First-principles data

crystal & symmetry & system & theory & remark & highest Γ-point phonon frequency [cm^-1] & measured \\
\hline
ZnAl2Se4 & I-42m & +2% biaxial strain in the (110) plane, other dimensions held & hybrid DFT (HSE06) & without LO-TO splitting & 404 & - \\
scheelite-type BaO4W & - & - & SCAN & without LO-TO splitting & 948 & highest zone-centre phonon = 925 cm⁻¹ (spontaneous Raman) \\